First-principles data

GGA-PBE run on germanium (Ge) finished: heat capacity at constant pressure at 300 K = 23.39 J/(mol K), entropy at 298.15 K = 33.27 J/(mol K) [experiment: heat capacity 23.4 J/(mol K) (cubic, single crystal), standard entropy 31.09 J/(mol K) (298.15 K, evaluated compilation)]
GGA-PBEsol run on zinc telluride (ZnTe), under an applied pressure of 4.5 GPa finished: heat capacity at constant pressure at 300 K = 47.70 J/(mol K), entropy at 298.15 K = 79.46 J/(mol K) [experiment: ZnTe (F-43m) at ambient pressure: standard entropy 81.94 J/(mol K) (298.15 K, adiabatic calorimetry); ZnTe (sphalerite, F-43m) at ambient pressure: heat capacity 51 J/(mol K) (298 K)]
r2SCAN, harmonic run on LiAlS2 in Pna21 finished: ratio of the lowest phonon gap's upper edge to its lower (1 if there is no gap) by r2SCAN = 1.18, zero-point energy by r2SCAN = 53.9 meV per atom, vibrational entropy at 298 K by r2SCAN = 89.2 J/(mol K)
PBEsol, harmonic run on Be2 Mg1 N2 in P-3m1 finished: ratio of the lowest phonon gap's upper edge to its lower (1 if there is no gap) by PBEsol = 1, zero-point energy by PBEsol = 102.8 meV per atom, vibrational entropy at 298 K by PBEsol = 43.5 J/(mol K), harmonic heat capacity at 298 K by PBEsol = 72.0 J/(mol K)